r2SCAN run on Mn2BiTe (P-6m2) finished: quadrupole coupling size (Bi) = 526 MHz, highest NQR line (Bi) = 87.7 MHz
r2SCAN+U run on BaGd₂NiO₅ (Immm, No. 71) finished: quadrupole coupling size (Gd) = 425 MHz, highest NQR line (Gd) = 220 MHz, field gradient Vzz (Ni) = -12.4 ×10²¹ V/m², field gradient's asymmetry (Ni) = 0.05, quadrupole coupling size (Ni) = 48.7 MHz, highest NQR line (Ni) = 24.3 MHz
r2SCAN run on Sc6ZnSb2 (P-62m) finished: quadrupole coupling size (Sb) = 16.0 MHz, highest NQR line (Sb) = 4.81 MHz
r2SCAN run on BaAg₁₀Zn₂ (Fmmm, No. 69) finished: quadrupole coupling size (Zn) = 6.82 MHz, highest NQR line (Zn) = 1.85 MHz
r2SCAN run on MgHf₂Co₂ (P4/mbm, No. 127) finished: quadrupole coupling size (Hf) = 1246 MHz, highest NQR line (Hf) = 267 MHz, field gradient Vzz (Co) = 3.89 ×10²¹ V/m², field gradient's asymmetry (Co) = 0.10, quadrupole coupling size (Co) = 39.5 MHz, highest NQR line (Co) = 8.46 MHz
r2SCAN run on hexagonal MgB₂ finished: quadrupole coupling size (B) = 1.65 MHz, highest NQR line (B) = 0.827 MHz [observed: quadrupole coupling 1.69 MHz (for B, for ¹¹B, by nuclear magnetic resonance)]
r2SCAN run on YRhCuAu (Pmmm, No. 47) finished: quadrupole coupling size (Cu) = 16.2 MHz, highest NQR line (Cu) = 8.14 MHz
r2SCAN run on ScPd2Al (P4/mmm) finished: quadrupole coupling size (Pd) = 38.4 MHz, highest NQR line (Pd) = 11.5 MHz, field gradient Vzz (Al) = -0.75 ×10²¹ V/m², field gradient's asymmetry (Al) = 0.00, quadrupole coupling size (Al) = 2.66 MHz, highest NQR line (Al) = 0.797 MHz
r2SCAN run on LiBi₃O₄At₂ (Amm2, No. 38) finished: quadrupole coupling size (O) = 3.48 MHz, highest NQR line (O) = 1.03 MHz
r2SCAN run on Y₂MnNiAl₄ (Amm2, No. 38) finished: quadrupole coupling size (Ni) = 14.8 MHz, highest NQR line (Ni) = 7.45 MHz
r2SCAN+rVV10 run on Cs₃K₃CaBr₈ (R3̄m, No. 166) finished: quadrupole coupling size (K) = 1.38 MHz, highest NQR line (K) = 0.704 MHz, field gradient Vzz (Ca) = 0.28 ×10²¹ V/m², field gradient's asymmetry (Ca) = 0.00, quadrupole coupling size (Ca) = 0.279 MHz, highest NQR line (Ca) = 0.060 MHz
r2SCAN run on ScAlCO (P63mc) finished: quadrupole coupling size (Al) = 0.057 MHz, highest NQR line (Al) = 0.017 MHz, field gradient Vzz (C) = -0.118 ×10²¹ V/m², field gradient's asymmetry (C) = 0.00, field gradient Vzz (O) = 1.87 ×10²¹ V/m², field gradient's asymmetry (O) = 0.00